First-principles data

We ran LAK on monoclinic cobalt palladium nickel silicide (CoPd$_{2}$NiSi$_{4}$) (space group Pm) (under biaxial strain of -3% in the (001) plane, other dimensions fixed) and found that its computed E$_{g}$ is 0.0 eV.
When trigonal calcium magnesium antimonide (CaMg$_{2}$Sb$_{2}$) (space group P-3m1) is calculated with hybrid DFT (HSE06), the computed E$_{g}$ is 1.4 eV.
Experiment gives unstrained WSe2 (2H, P63/mmc) a band gap of 1.3 eV (time-resolved ARPES). We ran HSE06+D3(BJ) on 2H-tungsten(IV) selenide (+1.5% isotropic strain within the (0001) plane) and found that its computed E$_{g}$ is 1.4 eV.
Experimentally, Ca2V2O7 (P-1) has a band gap of 2.67 eV (powder, UV-visible absorption edge). We ran GW (G0W0@r2SCAN) on Ca2V2O7 (space group P-1) and found that its computed E$_{g}$ is 5.2 eV.
When Rb3PSe4 (space group I-43m) (on the lattice of Rb3SbSe4) is calculated with GW (G0W0@PBE), the computed E$_{g}$ is 3.4 eV.
Experiment gives La3CuGeSe7 (P63) a band gap of 2.0 eV (hexagonal, approximate value). When hexagonal La$_{3}$CuGeSe$_{7}$ (space group P6$_{3}$) is calculated with hybrid DFT (HSE06), the computed E$_{g}$ is 2.2 eV.
When cubic gallium vanadium telluride (GaV$_{4}$Te$_{8}$) (space group F-43m) is calculated with hybrid DFT (HSE06), the computed E$_{g}$ is 0.0 eV.
We ran DFT-PBEsol on tetragonal InGa$_{2}$P$_{2}$As (space group I-4m2) (+2.4% isotropic strain within the (001) plane) and found that its computed E$_{g}$ is 0.5 eV.
When rhombohedral nickel rhodium zirconium oxide (NiRh$_{2}$ZrO$_{6}$) (space group R3) is calculated with hybrid DFT (HSE06), the computed E$_{g}$ is 3.4 eV.
Measurements on PbO (α-PbO litharge, tetragonal, P4/nmm) find a band gap of 1.92 eV. When orthorhombic PbO (plumbous oxide) (space group Cmcm) is calculated with HSE06 with spin-orbit coupling, the computed E$_{g}$ is 2.0 eV.
We ran r2SCAN+U on monoclinic Fe(SeO$_{3}$)F (space group P2$_{1}$/c) and found that its computed E$_{g}$ is 2.8 eV.
When trigonal TiPtS$_{3}$Se (space group P3m1) (+1.6% isotropic strain within the (0001) plane) is calculated with HISS+SOC, the computed E$_{g}$ is 0.7 eV.
When monoclinic RbPa(BO$_{3}$)$_{2}$ (space group C2/c) is calculated with hybrid DFT (HSE06), the computed E$_{g}$ is 5.2 eV.
When K3AgH4 (space group Imm2) is calculated with hybrid DFT (HSE06), the computed E$_{g}$ is 3.0 eV.
We ran hybrid DFT (HSE06) on RbPH (space group P1) and found that its computed E$_{g}$ is 2.7 eV.
We ran hybrid DFT (HSE06) on YZrInGa (space group P4mm) and found that its computed E$_{g}$ is 0.0 eV.
We ran hybrid DFT (HSE06) on trigonal Ac$_{3}$N$_{6}$P$_{2}$Tm (space group P$\bar{3}$m1, no. 164) (remark: 4f levels left out) and found that its computed E$_{g}$ is 2.0 eV.
We ran hybrid DFT (HSE06) on orthorhombic barium yttrium scandium sulfide (Ba$_{2}$YScS$_{5}$) (space group Cmc2$_{1}$) and found that its computed E$_{g}$ is 2.7 eV.
When tetragonal Y-Au-Pd compound Y$_{2}$AuPd$_{3}$ (space group P4mm) is calculated with r2SCAN+SOC, the computed E$_{g}$ is 0.0 eV.
When trigonal potassium silver rhodium hydride (K$_{2}$AgRhH$_{6}$) (space group P-3m1) is calculated with GW (G0W0@HSE06), the computed E$_{g}$ is 4.4 eV.
When Ba3Te2Br (space group C2/m) is calculated with r2SCAN+rVV10, the computed E$_{g}$ is 0.0 eV.
We ran hybrid DFT (HSE06) on C11H11NO6 (space group P-1) and found that its computed E$_{g}$ is 4.1 eV.
We ran DFT (r2SCAN) on tetragonal Ir-Pt compound IrPt$_{4}$ (space group I4/m) and found that its computed E$_{g}$ is 0.0 eV.
When orthorhombic cesium cerium selenide (CsCe$_{2}$Se$_{6}$) (space group Immm) is calculated with hybrid DFT (HSE06), the computed E$_{g}$ is 0.0 eV.
We ran r2SCAN+rVV10 on monoclinic palladium vanadium telluride (Pd$_{2}$VTe$_{6}$) (space group C2/m) and found that its computed E$_{g}$ is 0.0 eV.
Experimentally, Ti2O3 (R-3c) has a band gap of 0.1 eV (corundum, approximate, low-temperature insulating phase). When corundum-type dititanium trioxide (space group R-3c) is calculated with hybrid DFT (HSE06), the computed E$_{g}$ is 0.4 eV.
In experiments on GaAs (phase not stated), the band gap is 1.4 eV (direct, absorption edge). When GaAs (space group P63/mmc) is calculated with hybrid DFT (HSE06), the computed E$_{g}$ is 0.0 eV.
We ran DFT (r2SCAN) on ZrNb (space group Pmmn) and found that its computed E$_{g}$ is 0.0 eV.
Experimentally, CdTe (F-43m) has a band gap of 1.5 eV (bulk). When CdTe (cadmium(II) telluride) is calculated with hybrid DFT (HSE06), the computed E$_{g}$ is 1.5 eV.
We ran r2SCAN+rVV10 on monoclinic thallium uranium plutonium selenide (Tl$_{2}$UPuSe$_{4}$) (space group P2/m) and found that its computed E$_{g}$ is 0.1 eV.
We ran hybrid DFT (HSE06) on monoclinic GeLi$_{2}$Se$_{4}$Zr (space group P2/m, no. 10) and found that its computed E$_{g}$ is 0.4 eV.
Experiment gives SrSnO3 (perovskite, Pnma) an optical gap of 4.06 eV. We ran hybrid DFT (HSE06) on tetragonal SrSnO3 (space group I4/mcm) and found that its computed E$_{g}$ is 3.5 eV.